{"compound": "Bi1 O8 Sc1 V2", "space_group": "#119", "method": "r2SCAN", "directionally averaged linear coefficient of thermal expansion (CTE) at 300 K [ppm/°C]": 6.046, "α_⊥c(300 K) [ppm/°C]": 2.554, "c-axis coefficient of thermal expansion (CTE) at 300 K [ppm/°C]": 13.03, "average Grüneisen parameter at 300 K": 1.039, "constant-pressure heat capacity at 300 K [J/(mol K)]": 227.4, "entropy (298.15 K) [J/(mol K)]": 253.1}
{"compound": "Hf3SiO8", "space_group": "Immm", "method": "PET-OMAD-S (machine-learned potential)", "directionally averaged linear coefficient of thermal expansion (CTE) at 300 K [ppm/°C]": 4.322, "average Grüneisen parameter at 300 K": 1.033, "constant-pressure heat capacity at 300 K [J/(mol K)]": 222.8, "entropy (298.15 K) [J/(mol K)]": 217.9}
{"compound": "Na4 S1 Se1", "space_group": "#123", "method": "PET-OMAD-S (machine-learned potential)", "directionally averaged linear coefficient of thermal expansion (CTE) at 300 K [ppm/°C]": 28.30, "average Grüneisen parameter at 300 K": 1.349, "constant-pressure heat capacity at 300 K [J/(mol K)]": 147.72, "entropy (298.15 K) [J/(mol K)]": 211.14}
{"compound": "Cd1 Mg3 Se4", "space_group": "#8", "method": "r2SCAN", "directionally averaged linear coefficient of thermal expansion (CTE) at 300 K [ppm/°C]": 4.676, "average Grüneisen parameter at 300 K": 0.495, "constant-pressure heat capacity at 300 K [J/(mol K)]": 186.16, "entropy (298.15 K) [J/(mol K)]": 279.92}
{"compound": "CaF2-type CoSi2", "method": "r2SCAN", "directionally averaged linear coefficient of thermal expansion (CTE) at 300 K [ppm/°C]": 7.828, "average Grüneisen parameter at 300 K": 1.673, "constant-pressure heat capacity at 300 K [J/(mol K)]": 64.23, "entropy (298.15 K) [J/(mol K)]": 59.46, "measured": "linear thermal expansion coefficient 10.14 10⁻⁶/K, heat capacity 15.62 cal/(mol K) (293 K), standard entropy 15.3 cal/(mol K) (CaF2 type, 298 K)"}
{"compound": "palladinite (PdO)", "method": "r2SCAN", "directionally averaged linear coefficient of thermal expansion (CTE) at 300 K [ppm/°C]": 5.100, "average Grüneisen parameter at 300 K": 1.045, "constant-pressure heat capacity at 300 K [J/(mol K)]": 38.48, "entropy (298.15 K) [J/(mol K)]": 40.60, "measured": "linear thermal expansion coefficient 7.7 10⁻⁶/K (tetragonal, along c, 293 to 1023 K), heat capacity 31.4 J/(mol K) (298 K), standard entropy 39.33 J/(mol K) (298 K)"}
{"compound": "Pb4 S3 Se1", "space_group": "#221", "method": "PET-OMAD-S (machine-learned potential)", "directionally averaged linear coefficient of thermal expansion (CTE) at 300 K [ppm/°C]": 26.20, "average Grüneisen parameter at 300 K": 2.721, "constant-pressure heat capacity at 300 K [J/(mol K)]": 207.28, "entropy (298.15 K) [J/(mol K)]": 385.36}
{"compound": "1T-NiTe2", "method": "PBEsol", "directionally averaged linear coefficient of thermal expansion (CTE) at 300 K [ppm/°C]": 13.15, "average Grüneisen parameter at 300 K": 1.321, "constant-pressure heat capacity at 300 K [J/(mol K)]": 74.10, "entropy (298.15 K) [J/(mol K)]": 117.39, "measured": "heat capacity 75.9 J/(mol K) (298.15 K), standard entropy 120.3 J/(mol K) (CdI2 type, 298.15 K, relative to 0 K, zero-point entropy excluded, calorimetry)"}
{"compound": "Ga1 In1 Te5", "space_group": "#82", "method": "PBEsol", "directionally averaged linear coefficient of thermal expansion (CTE) at 300 K [ppm/°C]": 12.29, "α_⊥c(300 K) [ppm/°C]": 11.29, "c-axis coefficient of thermal expansion (CTE) at 300 K [ppm/°C]": 14.30, "average Grüneisen parameter at 300 K": 0.602, "constant-pressure heat capacity at 300 K [J/(mol K)]": 171.29, "entropy (298.15 K) [J/(mol K)]": 324.59}
{"compound": "CsI", "space_group": "Fm-3m", "method": "PBEsol", "directionally averaged linear coefficient of thermal expansion (CTE) at 300 K [ppm/°C]": 39.76, "average Grüneisen parameter at 300 K": 1.626, "constant-pressure heat capacity at 300 K [J/(mol K)]": 52.54, "entropy (298.15 K) [J/(mol K)]": 126.14, "measured": "CsI (B2, Pm-3m): standard entropy 123.1 J/(mol K) (298.15 K); CsI (Pm-3m): Grüneisen parameter 2 (298.15 K, thermodynamic), heat capacity 51.55 J/(mol K) (298 K); CsI (cubic, Pm-3m): linear thermal expansion coefficient 50 10⁻⁶/K (single crystal)"}
{"compound": "CdSnSe2", "space_group": "P4/mmm", "method": "r2SCAN", "directionally averaged linear coefficient of thermal expansion (CTE) at 300 K [ppm/°C]": 21.85, "average Grüneisen parameter at 300 K": 2.413, "constant-pressure heat capacity at 300 K [J/(mol K)]": 102.92, "entropy (298.15 K) [J/(mol K)]": 183.56}
{"compound": "InTe", "space_group": "Fm-3m", "method": "PBEsol", "directionally averaged linear coefficient of thermal expansion (CTE) at 300 K [ppm/°C]": 20.67, "average Grüneisen parameter at 300 K": 2.153, "constant-pressure heat capacity at 300 K [J/(mol K)]": 51.74, "entropy (298.15 K) [J/(mol K)]": 99.06, "measured": "InTe (I4/mcm): heat capacity 50.68 J/(mol K) (298.15 K, adiabatic calorimetry), standard entropy 105.7 J/(mol K) (298 K)"}
{"compound": "CaCu2Si2", "space_group": "Fmmm", "method": "PET-OMAD-S (machine-learned potential)", "directionally averaged linear coefficient of thermal expansion (CTE) at 300 K [ppm/°C]": 13.45, "average Grüneisen parameter at 300 K": 1.621, "constant-pressure heat capacity at 300 K [J/(mol K)]": 114.75, "entropy (298.15 K) [J/(mol K)]": 137.30}
{"compound": "chalcopyrite CuTlSe2", "method": "PET-OMAD-S (machine-learned potential)", "directionally averaged linear coefficient of thermal expansion (CTE) at 300 K [ppm/°C]": 8.856, "average Grüneisen parameter at 300 K": 0.918, "constant-pressure heat capacity at 300 K [J/(mol K)]": 97.04, "entropy (298.15 K) [J/(mol K)]": 172.52, "measured": "standard entropy 176.1 J/(mol K) (298 K, EMF with Cu4RbCl3I2 solid electrolyte)"}
{"compound": "tetragonal SnTiO3", "method": "PBEsol", "directionally averaged linear coefficient of thermal expansion (CTE) at 300 K [ppm/°C]": 8.760, "average Grüneisen parameter at 300 K": 0.564, "constant-pressure heat capacity at 300 K [J/(mol K)]": 101.35, "entropy (298.15 K) [J/(mol K)]": 120.65}
{"compound": "Cl1 H1 Rb2", "space_group": "#123", "method": "r2SCAN", "directionally averaged linear coefficient of thermal expansion (CTE) at 300 K [ppm/°C]": 37.07, "average Grüneisen parameter at 300 K": 1.463, "constant-pressure heat capacity at 300 K [J/(mol K)]": 95.56, "entropy (298.15 K) [J/(mol K)]": 165.28}
{"compound": "cubic TiS2", "space_group": "Fd-3m", "method": "PBEsol", "directionally averaged linear coefficient of thermal expansion (CTE) at 300 K [ppm/°C]": 14.91, "average Grüneisen parameter at 300 K": 1.213, "constant-pressure heat capacity at 300 K [J/(mol K)]": 67.74, "entropy (298.15 K) [J/(mol K)]": 76.83, "measured": "TiS2 (A (low-temperature solid), P-3m1): heat capacity 67.91 J/(mol K) (298 K); TiS2 (C6 (CdI2 type), P-3m1): linear thermal expansion coefficient 19.4 10⁻⁶/K (along c, 298 K, near-stoichiometric, slightly Ti-rich); TiS2 (α, P-3m1): standard entropy 18.73 cal/(mol K) (298 K)"}
{"compound": "half-Heusler TiNiGe", "method": "r2SCAN", "directionally averaged linear coefficient of thermal expansion (CTE) at 300 K [ppm/°C]": 7.960, "average Grüneisen parameter at 300 K": 1.504, "constant-pressure heat capacity at 300 K [J/(mol K)]": 68.34, "entropy (298.15 K) [J/(mol K)]": 76.17}
{"compound": "B2 ScAg", "method": "PBEsol", "directionally averaged linear coefficient of thermal expansion (CTE) at 300 K [ppm/°C]": 13.88, "average Grüneisen parameter at 300 K": 1.805, "constant-pressure heat capacity at 300 K [J/(mol K)]": 50.48, "entropy (298.15 K) [J/(mol K)]": 83.26}
{"compound": "Ca2 O8 Se1 W1", "space_group": "#82", "method": "r2SCAN", "directionally averaged linear coefficient of thermal expansion (CTE) at 300 K [ppm/°C]": 11.75, "average Grüneisen parameter at 300 K": 1.302, "constant-pressure heat capacity at 300 K [J/(mol K)]": 224.6, "entropy (298.15 K) [J/(mol K)]": 232.9}
{"compound": "Mg3 O4 Zn1", "space_group": "#215", "method": "PBEsol", "directionally averaged linear coefficient of thermal expansion (CTE) at 300 K [ppm/°C]": 4.875, "average Grüneisen parameter at 300 K": 0.715, "constant-pressure heat capacity at 300 K [J/(mol K)]": 150.00, "entropy (298.15 K) [J/(mol K)]": 134.64}
{"compound": "rock-salt BaTe", "space_group": "Fm-3m", "method": "PBEsol", "directionally averaged linear coefficient of thermal expansion (CTE) at 300 K [ppm/°C]": 14.70, "average Grüneisen parameter at 300 K": 1.452, "constant-pressure heat capacity at 300 K [J/(mol K)]": 50.16, "entropy (298.15 K) [J/(mol K)]": 100.04, "measured": "standard entropy 99.6 J/(mol K) (298 K)"}
{"compound": "rock-salt YSb", "space_group": "Fm-3m", "method": "PBEsol", "directionally averaged linear coefficient of thermal expansion (CTE) at 300 K [ppm/°C]": 10.63, "average Grüneisen parameter at 300 K": 1.497, "constant-pressure heat capacity at 300 K [J/(mol K)]": 49.16, "entropy (298.15 K) [J/(mol K)]": 77.66}
{"compound": "chalcopyrite AgGaS2", "space_group": "I-42d", "method": "r2SCAN", "directionally averaged linear coefficient of thermal expansion (CTE) at 300 K [ppm/°C]": 6.419, "average Grüneisen parameter at 300 K": 0.767, "constant-pressure heat capacity at 300 K [J/(mol K)]": 91.28, "entropy (298.15 K) [J/(mol K)]": 137.36, "measured": "linear thermal expansion coefficient 3.33 10⁻⁶/K (chalcopyrite, 301 K, average over axes, X-ray powder diffraction), heat capacity 97.6 J/(mol K) (292 K), standard entropy 145.1 J/(mol K) (298 K, EMF)"}
{"compound": "P3 Sn1", "space_group": "#166", "method": "PBEsol", "directionally averaged linear coefficient of thermal expansion (CTE) at 300 K [ppm/°C]": 10.10, "average Grüneisen parameter at 300 K": 0.765, "constant-pressure heat capacity at 300 K [J/(mol K)]": 90.24, "entropy (298.15 K) [J/(mol K)]": 116.24}
{"compound": "zinc-blende GaSb", "space_group": "F-43m", "system": "at 3 GPa", "method": "PBEsol", "directionally averaged linear coefficient of thermal expansion (CTE) at 300 K [ppm/°C]": 3.913, "average Grüneisen parameter at 300 K": 0.536, "constant-pressure heat capacity at 300 K [J/(mol K)]": 47.36, "entropy (298.15 K) [J/(mol K)]": 75.90, "measured": "GaSb (F-43m) at ambient pressure: Grüneisen parameter 0.75 (high-temperature value, thermal expansion), heat capacity 11.6 cal/(mol K) (298 K, calorimetry), standard entropy 77.36 J/(mol K) (298 K); GaSb (zincblende, F-43m) at ambient pressure: linear thermal expansion coefficient 6.02 10⁻⁶/K (300 K)"}
{"compound": "Al5 Co4 Si3", "space_group": "#215", "method": "r2SCAN", "directionally averaged linear coefficient of thermal expansion (CTE) at 300 K [ppm/°C]": 9.293, "average Grüneisen parameter at 300 K": 1.556, "constant-pressure heat capacity at 300 K [J/(mol K)]": 272.3, "entropy (298.15 K) [J/(mol K)]": 293.4}
{"compound": "rock-salt ScS", "space_group": "#225", "method": "PBEsol", "directionally averaged linear coefficient of thermal expansion (CTE) at 300 K [ppm/°C]": 12.37, "average Grüneisen parameter at 300 K": 1.870, "constant-pressure heat capacity at 300 K [J/(mol K)]": 46.24, "entropy (298.15 K) [J/(mol K)]": 52.08}
{"compound": "α-CuInSe2", "method": "r2SCAN", "directionally averaged linear coefficient of thermal expansion (CTE) at 300 K [ppm/°C]": 8.289, "average Grüneisen parameter at 300 K": 0.932, "constant-pressure heat capacity at 300 K [J/(mol K)]": 96.32, "entropy (298.15 K) [J/(mol K)]": 158.96, "measured": "linear thermal expansion coefficient 6.6 10⁻⁶/K (chalcopyrite, 300 K), standard entropy 158.2 J/(mol K) (298.15 K, adiabatic calorimetry)"}
{"compound": "rock-salt TiN", "space_group": "#225", "method": "PET-OMAD-S (machine-learned potential)", "directionally averaged linear coefficient of thermal expansion (CTE) at 300 K [ppm/°C]": 5.709, "average Grüneisen parameter at 300 K": 1.477, "constant-pressure heat capacity at 300 K [J/(mol K)]": 36.92, "entropy (298.15 K) [J/(mol K)]": 30.80, "measured": "linear thermal expansion coefficient 9.3 10⁻⁶/K (cubic), heat capacity 36.2 J/(mol K), standard entropy 7.24 cal/(mol K) (NaCl type, 298 K)"}
{"compound": "AlInP2", "space_group": "Cm", "method": "r2SCAN", "directionally averaged linear coefficient of thermal expansion (CTE) at 300 K [ppm/°C]": 3.617, "average Grüneisen parameter at 300 K": 0.547, "constant-pressure heat capacity at 300 K [J/(mol K)]": 86.48, "entropy (298.15 K) [J/(mol K)]": 104.36}
{"compound": "O3 S1 Si2", "space_group": "#5", "method": "PBEsol", "directionally averaged linear coefficient of thermal expansion (CTE) at 300 K [ppm/°C]": 9.815, "average Grüneisen parameter at 300 K": 0.470, "constant-pressure heat capacity at 300 K [J/(mol K)]": 98.94, "entropy (298.15 K) [J/(mol K)]": 101.58}